{"formula": "ordered CaMg0.5Zn1.5In2", "sg": "P-4m2", "xc": "r2SCAN meta-GGA", "V/N [Å³ per atom]": 23}
{"formula": "HfPbS3", "sg": "Pnma", "case": "holes", "xc": "r2SCAN with spin–orbit coupling", "S at carrier concentration 1e+18 cm⁻³ and T = 600 K [μV/K]": 649, "S at carrier concentration 1e+19 cm⁻³ and T = 600 K [μV/K]": 451, "S at carrier concentration 1e+20 cm⁻³ and T = 600 K [μV/K]": 257, "S at carrier concentration 1e+21 cm⁻³ and T = 600 K [μV/K]": 86}
{"formula": "Sr2CdI6", "sg": "P-31m", "case": "at 1.5 GPa", "xc": "HSE06+BSE", "index of refraction n at a wavelength of 589 nm accounting for electron-hole attraction": 2.267}
{"formula": "CsKMoSe4", "sg": "P21/m", "xc": "r2SCAN+rVV10", "occupied Se 4p band center relative to the valence band maximum [eV]": -1.87}
{"formula": "Ga5PdY", "sg": "P4/mmm", "xc": "r2SCAN meta-GGA", "real part of the dielectric function at 633 nm": -0.61, "ε2 at 633 nm": 28}
{"formula": "SrMg4AgZn2", "sg": "R-3m", "xc": "r2SCAN meta-GGA", "N(EF) [per eV per atom]": 0.42}
{"formula": "TaPt6Ag", "sg": "P4/mmm", "xc": "r2SCAN meta-GGA", "bulk modulus [GPa]": 244}
{"formula": "LiBrO4·H2O", "sg": "C2/c", "xc": "r2SCAN meta-GGA", "mh* along b [m0]": 3.0}
{"formula": "Pb3ZnZr5", "sg": "P63/mcm", "xc": "DFT (PBEsol)", "V/N [Å³ per atom]": 21}
{"formula": "O4Ru3", "sg": "Fd-3m", "xc": "r2SCAN meta-GGA", "remark": "the magnetic order is undecided", "magnetic moment [Bohr magnetons per atom]": 0.0}
{"formula": "Pt2ScSn", "sg": "P4/mmm", "xc": "SCAN", "ΔHf [eV/atom]": -1.0}
{"formula": "La4RhSe2S", "sg": "P2/m", "xc": "r2SCAN+rVV10", "elastic constant C44 [GPa]": 49.6, "elastic constant C55 [GPa]": 23.2, "elastic constant C66 [GPa]": 35.4, "elastic constant C15 [GPa]": 7.2, "elastic constant C25 [GPa]": 9.3, "elastic constant C35 [GPa]": 5.9}
{"formula": "CoGa2Hf6", "sg": "P-62m", "xc": "r2SCAN meta-GGA", "absolute value of the spin moment μS at the Co site (SOC included) [Bohr magnetons]": 0.01, "net spin moment with SOC [μB per formula unit]": 0.02}
{"formula": "D024 ZrPd3", "sg": "P63/mmc", "xc": "r2SCAN meta-GGA", "maximum phonon wavenumber [1/cm]": 212, "average phonon wavenumber [1/cm]": 146, "θD (from mean phonon frequency) [K]": 279, "largest phonon band gap [1/cm]": 0, "ZPVE [meV per atom]": 27.1, "constant-volume specific heat (Cv, 298 K) [kJ/(kg K)]": 0.233}
{"formula": "Li2Ba2US5", "sg": "C2/m", "case": "at 300 K", "xc": "r2SCAN meta-GGA", "lattice thermal conductivity κL [W m-1 K-1]": 2.7, "phonon thermal conductivity of the isotopically pure crystal [W m-1 K-1]": 2.7, "lattice thermal conductivity κL for 100 nm grains [W m-1 K-1]": 1.8, "phonon thermal diffusivity Dph [mm²/s]": 1.7, "isochoric volumetric heat capacity [MJ/(m³ K)]": 1.54, "heat-capacity-weighted mean anharmonic linewidth relative to frequency (%)": 2.2}
{"formula": "AgBaInSn2", "sg": "I4mm", "xc": "r2SCAN meta-GGA", "ε″ (interband, 0.5 eV)": 26, "ε″ (interband, 0.75 eV)": 39, "ε″ (interband, 1 eV)": 24, "ε″ (interband, 1.25 eV)": 17, "ε″ (interband, 1.5 eV)": 13, "ε″ (interband, 2 eV)": 16}
{"formula": "TiO2 (titanium dioxide)", "sg": "C2/m", "xc": "r2SCAN+U", "bulk modulus [GPa]": 150, "observed": "TiO2 (rutile, P42/mnm): bulk modulus 211.5 GPa (adiabatic)"}
{"formula": "β-NaFeO2-type cadmium germanium nitride", "case": "antisite nitrogen on the germanium sublattice, in equilibrium with the phases into which the crystal would decompose", "xc": "r2SCAN with HSE06 band edges", "formation energy at the VBM for charge state 0 [eV]": 6.76, "formation energy at the VBM for charge state -1 [eV]": 9.84}
{"formula": "TiAl (titanium aluminide)", "sg": "I41/amd", "xc": "r2SCAN meta-GGA", "ΔHf [eV/atom]": -0.4, "observed": "TiAl (L10 (γ), P4/mmm): formation enthalpy -75.3 kJ/mol, or -0.39 eV/atom (298 K)"}
{"formula": "cubic scandium oxide", "sg": "Ia-3", "case": "complex of silicon at the scandium position and fluorine at the oxygen position", "xc": "HSE06 hybrid DFT", "(2+/0) defect level above the top of the valence band [eV]": 4.69, "(2+/0) defect level below the bottom of the conduction band [eV]": 1.00, "(0/2−) defect level above the top of the valence band [eV]": 5.29, "(0/2−) defect level below the bottom of the conduction band [eV]": 0.41}
{"formula": "Br3ClF2Tl6", "sg": "C2/m", "xc": "r2SCAN+rVV10", "me* [m0]": 0.34}
{"formula": "FSTb", "sg": "P4/nmm", "case": "fluorine interstitial", "xc": "r2SCAN with HSE06 band edges", "remark": "4f levels left out", "(+/−) defect level above the top of the valence band [eV]": 1.46, "(+/−) defect level below the bottom of the conduction band [eV]": 0.71}
{"formula": "Cu7Na14O28Sn2Ti5", "sg": "C2/m", "xc": "a learned potential, harmonic, on a structure that the potential relaxed and DFT didn't", "lowest Γ-point optical phonon frequency from a machine-learned potential (negative if imaginary) [1/cm]": 94, "maximum phonon frequency at Γ from a machine-learned interatomic potential (no NAC) [1/cm]": 672, "minimum phonon frequency over cell-doubling q-points with a machine-learned interatomic potential (negative values denote imaginary frequencies) [1/cm]": 56, "largest imaginary phonon frequency from a machine-learning potential (given as negative, 0 if none) [1/cm]": 0, "maximum phonon frequency (machine-learning potential) [1/cm]": 699, "mean phonon frequency ⟨ω⟩ (MLIP) [1/cm]": 329}
{"formula": "Ag2Mo3OSe6", "sg": "P-62m", "xc": "r2SCAN meta-GGA", "mean net atomic charge of Ag from Bader analysis [e]": 0.38, "mean net atomic charge of Mo from Bader analysis [e]": 1.01, "mean net atomic charge of O from Bader analysis [e]": -0.86, "mean net atomic charge of Se from Bader analysis [e]": -0.49}
{"formula": "BaTeO3 (barium tellurite)", "sg": "P21/m", "case": "electrons", "xc": "HSE06 with spin–orbit coupling", "S at carrier concentration 1e+18 cm⁻³ and T = 900 K [μV/K]": -739, "S at carrier concentration 1e+19 cm⁻³ and T = 900 K [μV/K]": -541, "S at carrier concentration 1e+20 cm⁻³ and T = 900 K [μV/K]": -342, "S at carrier concentration 1e+21 cm⁻³ and T = 900 K [μV/K]": -143}
{"formula": "N4WZn3", "sg": "Pbca", "xc": "HSE06 hybrid DFT", "computed band gap [eV]": 3.7, "observed": "N4WZn3 (Pmn21): band gap 4.0 eV (powder, diffuse reflectance)"}
{"formula": "Br6MnNi2", "sg": "C2/m", "xc": "r2SCAN+U+rVV10", "energy above hull (E_hull) [meV per atom]": 8, "density ρ [g/cm³]": 4.85}
{"formula": "Y3HfPd12", "sg": "P4/mmm", "xc": "r2SCAN meta-GGA", "density of states at the Fermi energy including spin-orbit interaction [per eV per atom]": 0.26}
{"formula": "SiTaW", "sg": "Pnma", "xc": "the RPA on formation and cohesion (on r2SCAN's orbitals)", "RPA cohesive energy [eV/atom]": 7.32, "formation energy E_f at the RPA level [eV/atom]": -0.331}
{"formula": "chalcopyrite BeGeP2", "case": "compare: mixture", "xc": "LDA against the same mixture relaxed again", "E(compound) − E(competing-phase mixture) in DFT-LDA [meV per atom]": -25}
{"formula": "F-43m AlP(110) on I-42d CuAlSe2(110), fit 2", "xc": "r2SCAN+rVV10 with HSE06 band edges", "remark": "this method missed its lab check", "valence-band edge of AlP above that of CuAlSe2 [eV]": -0.30, "conduction-band edge of AlP above that of CuAlSe2 [eV]": -0.35}
{"formula": "delafossite CoO2Pd", "sg": "R-3m", "case": "antimony at the palladium position, 1 in 7", "xc": "r2SCAN meta-GGA", "DOS within ~0.4 eV of EF [states/eV per atom]": 0.261}